DFT-HSE06 predicts that ordered MgSe0.1S0.1Te0.8 [C222, #21] has a theoretical E_gap of 3.06 eV.
HISS+SOC predicts that Sr4AuZn3 [Pmm2, #25] (-3% biaxial strain in the (001) plane, other dimensions held) has a density of states within about 0.2 eV of the Fermi energy of 0.640 states/eV per atom.
SCAN0 gives Ba3MoO6 [C2/m, #12] (+2.25% shear strain between [100] and [010]) a theoretical smallest valence-to-conduction band gap at the same k-point of 4.777 eV.
DFT-r2SCAN predicts that EuAuSn [Imm2, #44] has a theoretical E_gap of 0.00 eV.
DFT-PBEsol predicts that a Co-for-Fe substitution (Co_Fe) in Sc2Fe3Ir [R-3m, #166] (1 in 12) has a density of states within about 0.4 eV of the Fermi energy of 0.932 states/eV per atom, a DOS spin polarization near EF of -14.52 %, a net μ_spin per cell of 18.35 μB and a max. atomic spin moment ms of 1.835 μB.
DFT-r2SCAN predicts that YOF [P21/c] has a dimensionless Fröhlich hole–LO-phonon coupling strength of 5.5 and a Frohlich parameter (electron) of 2.4.
r²SCAN shifted to the HSE06 gap predicts that Na3AsO3S [R3c] has a refractive index perpendicular to the c axis at 589 nm of 1.72 and a n (E ∥ c, λ = 589 nm) of 1.84.
Measurements on Fe3O4 (Fd-3m) find a volume of 10.57 Å³/atom (diffraction). SevenNet-0 (machine-learned potential) gives magnetite (Fe3O4) [Fd-3m] a V/N of 11.2 A^3/atom.
r²SCAN+U+rVV10 predicts that HoCoFeCl7 [P-1] has a V/N of 25.5 A^3/atom.
PET-OMat-S (machine-learned potential) predicts that Nb3C [Cmcm] (remark: without LO-TO splitting) has a highest Γ-point phonon frequency of 442 cm⁻¹.
r²SCAN shifted to the HSE06 gap predicts that KMgAlF6 [Imma] has a RI (long-wavelength limit) of 1.35, an optical dielectric constant of 1.82, a refractive index n (λ = 589 nm) of 1.35, a long-wavelength birefringence of 0.004, a birefringence value (Δn) at λ = 589 nm of 0.004 and a constringence of 130.
DFT-PBEsol gives Ti2InN [C2/m, #12] a density of states within about 0.4 eV of the Fermi energy of 0.579 states/eV per atom.
DFT-r2SCAN gives TaPd2 [Cmcm, #63] (remark: doubtful) a lowest Γ-point phonon frequency excluding acoustic modes (imaginary reported as negative) of 17.34 cm⁻¹.
DFT-r2SCAN gives Hf4ZrMnSb2 [I4/mcm, #140] a bulk resistivity times mean free path along the axis where the product is largest of 29.3 ×10⁻¹⁶ Ω m² and a transport spin polarization Pt of -40 %.
DFT-r2SCAN gives Ca2Pt3Cu [R-3m, #166] a C11 of 230 GPa, a C12 of 96.7 GPa, a C13 of 76.5 GPa, a C33 of 209 GPa, a C44 of 42.3 GPa and a C14 of 7.7 GPa.
DFT-r2SCAN predicts that nickel monophosphide on top of silicon(001) has an interfacial energy σ of 0.89 J/m2.
SevenNet-0 (machine-learned potential) gives ordered Hf1.5Zr0.5N [Amm2, #38] (remark: without LO-TO splitting) a highest Γ-point phonon frequency of 475 cm⁻¹.
Experimentally, YMg (Pm-3m) has a C44 of 39 GPa. HSE06+D3 gives B2 YMg [Pm-3m] a c33 of 62.8 GPa, a c44 of 47.9 GPa and a c66 of 47.9 GPa.
DFT-r2SCAN predicts that ZrTa2C2 [R-3m] has a density ρ of 11.73 g/cm³, an energy above the convex hull of competing phases of -9 meV atom⁻¹, a crystal binding energy relative to isolated atoms of 8.20 eV/atom and an electronic DOS g(EF) of 0.19 per eV per atom.
DFT-r2SCAN predicts that Pd3CrS4 [P-43m, #215] has an optical reflectivity R at 450 nm of 40 %, an optical reflectivity R at 550 nm of 35 %, an optical reflectivity R at 633 nm of 37 % and an optical reflectivity R at 650 nm of 39 %.
DFT-r2SCAN predicts that Hf2Rh3Sn2 [R3m, #160] has a V/N of 18.4 A^3/atom.
PET-OMat-S (machine-learned potential) gives B7NSb6 [I-4m2, #119] a V/N of 16.5 A^3/atom.
r²SCAN+U gives GdAg2CrO4 [P-3m1, #164] a VBM offset between the two spin channels of 0.24 eV and a fully spin-polarised energy range at the bottom of the conduction band of 0.41 eV.
r²SCAN+rVV10 predicts that BaZrS3 (barium zirconium sulfide) [P63/mmc, #194] has a conduction-band effective mass of 0.19 m_e.